Simulation summary

| Formula | Space group | System | experimental value | Functional | Remark | Result |
|---|---|---|---|---|---|---|
| Al2O3-P2O5-SiO2 glass (molar ratio 43.9:18.7:37.4) | - | - | - | r2SCAN with HSE06's shift | a learned potential made the glass | theoretical Tauc gap 6.650 eV; refractive index at 633 nm 1.542 |
| trigonal Ga4NP2Sb (11-20) surface | P3m1, #156 | t_film = 3.8 Å | - | DFT (r2SCAN) | - | surface ionization energy 5.7 eV |
| cubic HfSb | P2_13, #198 | - | - | DFT (r2SCAN) | - | rms displacement along one axis at 298 K (Hf) 0.068 Å; rms displacement along one axis at 298 K (Sb) 0.070 Å |
| rhombohedral CaPd4ZnAl2 | R-3m, #166 | - | - | DFT (r2SCAN) | - | reflectance (450 nm) 50 %; reflectance (550 nm) 63 %; reflectance (633 nm) 68 %; reflectance (650 nm) 69 % |
| tetragonal Sc5In4Tl | P4/mmm, #123 | - | - | PET-OMAD-S (machine-learned potential) | - | lowest optical phonon at the zone centre (negative if imaginary) 40.10 cm⁻¹ |
| Ca2NiRhSn2 | Pmc21 | - | - | DFT (r2SCAN) | - | nearest neighbours (Ni–Sn) 2.60 Å; nearest neighbours (Rh–Sn) 2.69 Å; nearest neighbours (Ca–Rh) 2.99 Å |
| hexagonal Zr2N2Po | P6_3/mmc, #194 | - | - | hybrid DFT (HSE06) | - | density 8.11 g/cm³; energy above competing phases 66 meV/atom |
| Sc3Ga5O12 | Ia-3d | - | - | DFT (r2SCAN) | - | density 5.26 g/cm³; energy above competing phases 51 meV/atom; cohesive energy 5.72 eV/atom |
| orthorhombic Ca2LaNi | Cmcm, #63 | - | - | DFT (r2SCAN) | - | states at the Fermi level per eV per atom of its element (Ca 3d) 0.54; states at the Fermi level per eV per atom of its element (La 5d) 1.60; states at the Fermi level per eV per atom of its element (La 4f) 0.086; states at the Fermi level per eV per atom of its element (Ni 3d) 0.24 |
| F-43m AlAs(110) on Fm-3m Rb2Se(110) | - | - | - | r2SCAN+rVV10 with HSE06 band edges | - | valence offset (film less substrate) 1.15 eV; conduction offset (film less substrate) 0.499 eV |
| orthorhombic SrAu2GeS4 | I222, #23 | - | - | DFT (r2SCAN) | - | refractive indices for light polarised (along a) 2.670; refractive indices for light polarised (along b) 2.367; refractive indices for light polarised (along c) 2.492 |
| rhombohedral CdBi2S4 | R-3m, #166 | - | - | r2SCAN+D3(BJ) | - | mean electron effective mass 0.24 m_e |
| triclinic C3H6N8 | P-1, #2 | under 0.5 GPa | - | r2SCAN+D3(BJ) | doubtful: two programs disagree under rVV10 | lattice constant b 6.931 Å |
| Ca4ZrN4 | P-1 | - | - | diffusion Monte Carlo on cohesion (with LDA's fixed nodes) | - | cohesive energy by diffusion Monte Carlo 4.88 eV per atom |
| Sc2MnPdC | P4/mmm | - | - | DFT (r2SCAN) | - | mean Bader charge (Sc) 1.64 e; mean Bader charge (Mn) 0.49 e; mean Bader charge (Pd) -1.74 e; mean Bader charge (C) -2.03 e |
| monoclinic CoCuInSb | P2/m, #10 | - | - | mBEEF | - | density of states within about 0.2 eV of the Fermi level 0.474 states/eV per atom |
| cubic Ti3Si | Fm-3m, #225 | - | - | DFT-PBEsol | - | density 4.750 g/cm³; mean distance to the nearest neighbour 2.691 Å; lattice constant a 6.215 Å; mean distance from the Ti site to its 8 nearest neighbours 2.691 Å |
| orthorhombic KNOF2 | Pnma, #62 | - | - | DFT (r2SCAN) | - | highest phonon frequency 2066 cm-1; highest longitudinal phonon frequency at gamma 2066 cm-1; mean phonon frequency 327 cm-1; Debye temperature of the mean phonon frequency 628 K; widest phonon gap 1500 cm-1; zero point energy 60.9 meV/atom |
| rhombohedral Rh3Tl2S2 | R-3m, #166 | - | - | DFT (r2SCAN) | - | formation energy -0.4 eV/atom |
| tetragonal Tl2HgSnSe4 | I-42m, #121 | - | band gap = 1.26 eV | hybrid DFT (HSE06) | - | theoretical band gap 1.1 eV |
| orthorhombic Mg3ZnSn3 | Cmmm, #65 | - | - | DFT (r2SCAN) | - | plasma frequency 6.60 eV; rms Fermi velocity 10.1 ×10⁵ m/s; resistivity times mean free path 12.2 ×10⁻¹⁶ Ω m²; lowest plasma frequency 6.51 eV; highest plasma frequency 6.73 eV; resistivity times mean free path along best axis 11.8 ×10⁻¹⁶ Ω m² |
| hexagonal GaB2 | P6/mmm, #191 | - | - | DFT (LDA) | - | density of states within about 0.2 eV of the Fermi level 0.159 states/eV per atom; mean Fermi velocity 15.71 10⁵ m/s |
| tetragonal ZnCo3Fe8O16 | P-4m2, #115 | - | - | HSE06, on the structure from r2SCAN+U | - | electronic permittivity 5.02 |
| YScIn2N4 | P4mm | - | - | PET-OMAD-S (machine-learned potential) | - | bulk modulus 167 GPa |
| LuRu2P2 | I4/mmm | - | - | hybrid DFT (HSE06) | - | density of states within about 0.2 eV of the Fermi level 0.254 states/eV per atom |
| x-Ca2SiO4 | P21/c | - | - | DFT (r2SCAN) | - | mean Bader charge (Ca) 1.62 e; mean Bader charge (Si) 3.29 e; mean Bader charge (O) -1.63 e |
| rhombohedral Co3Pt2Fe3 | R-3m, #166 | - | - | v2-sregTM | - | density of states within about 0.2 eV of the Fermi level 0.845 states/eV per atom; spin polarisation near the Fermi level -65.71 %; largest spin moment on one atom 2.929 μB |
| rhombohedral Sr3LaPd8 | R3m, #160 | - | - | DFT (r2SCAN) | - | shear modulus 31.8 GPa; Young's modulus 85.9 GPa; Poisson ratio 0.35; density 8.60 g/cm³; hydrostatic bulk modulus 95.3 GPa; universal anisotropy index 0.49 |
| monoclinic Ca2VWO6 | P2_1/c, #14 | - | - | r2SCAN+U | - | bulk over shear modulus 1.81; longitudinal sound speed 6.84 km/s; transverse sound speed 3.86 km/s; mean sound speed 4.29 km/s; Debye temperature 564 K; minimum lattice thermal conductivity 1.6 W/(m K) |
| orthorhombic Ba2CaLa2Ce3O12 | Amm2, #38 | - | - | hybrid DFT (HSE06) | - | theoretical band gap 4.0 eV |
| CaP2N4 | Cc | electrons | - | HSE06+SOC | - | highest power factor over relaxation time (with a coefficient of at least 100 microvolt per K, 300 K) 15 ×10¹⁰ W/(m K² s) |
| tetragonal AlGaS2Te | P4_3, #78 | - | - | DFT-PBEsol | - | formation energy -0.7 eV/atom |